First-principles data

1. CdAg₆Al (P4/mmm, no. 123): DFT-HSE06 near-Fermi-level density of states (DOS, window half-width ≈ 0.2 eV) 0.266 states/eV per atom
2. MgGaAlTe₄ (I4̄, no. 82), evaluated at temperature T = 600 K: r2SCAN+rVV10 third-order force as a percentage of the second-order force for classical thermal displacements 27, four-phonon scattering as a percentage of all scattering of heat-carrying phonons 15, wave-like tunneling share of κ_L in percent 3
3. InAlO3 (P63/mmc): DFT-r2SCAN rms displacement of O along one axis at 0 K 5.0 pm, rms displacement of O along one axis at 300 K 6.6 pm, rms displacement of Al along one axis at 0 K 4.2 pm, rms displacement of Al along one axis at 300 K 5.7 pm, rms displacement of In along one axis at 0 K 3.2 pm, rms displacement of In along one axis at 300 K 6.2 pm
4. Zr2Ru6C (Fm-3m): DFT-r2SCAN compression modulus 260 GPa
5. La₂O₂(SO₄) (C2/c, no. 15): DFT-r2SCAN elastic stiffness constant C44 61.9 GPa, elastic stiffness constant C55 41.8 GPa, elastic stiffness constant C66 31.5 GPa, elastic stiffness constant C15 -6.8 GPa, elastic stiffness constant C25 7.7 GPa, elastic stiffness constant C35 4.4 GPa
6. BaTi2N3 (Immm): DFT-PBEsol lowest zone-center optical phonon frequency (negative if imaginary) 135.3 cm^-1, EPC constant λ 0.469, electron mean free path (EMFP) at 300 K 5.094 nm
7. Sr₂Pd₆Ge₃ (P6̄2m, no. 189): DFT-r2SCAN average partial charge on strontium by Bader partitioning 1.40 e, average partial charge on palladium by Bader partitioning -0.47 e, average partial charge on germanium by Bader partitioning 0.00 e
8. BaCu4As2 (Cmmm), at 5 GPa: PET-OMAD-S (machine-learned potential) V/N 16.8 Å³ per atom; vs expt.: BaCu4As2 (R-3m) at ambient pressure: volume = 18.09 Å³/atom (diffraction)
9. Sr2NiZn6Ga (R-3m): DFT-r2SCAN principal EFG component V_zz at the Sr site -5.19 ×10²¹ V/m², η_Q(Sr) 0.00, absolute value of eQV_zz/h at the strontium nucleus 38.2 MHz, highest nuclear quadrupole resonance frequency of strontium 6.37 MHz, principal EFG component V_zz at the Ni site 0.23 ×10²¹ V/m², η_Q(Ni) 0.00
10. Mg17GaAl11 (Cm), (001) surface, ending in 2 Mg over 2 Al, Mg, 2 Mg, Mg and GaAl2: DFT-r2SCAN work function 3.79 eV
11. Nb₅Mo₅Si₆ (Cm, no. 8): DFT-r2SCAN maximum ρλ over the transport axes 26.6 ×10⁻¹⁶ Ω m²
12. FrAgF₆ (R3̄m, no. 166): r2SCAN shifted to the HSE06 gap + SOC refractive index for 589 nm light polarised normal to the c axis 1.98, n_c(589 nm) 1.86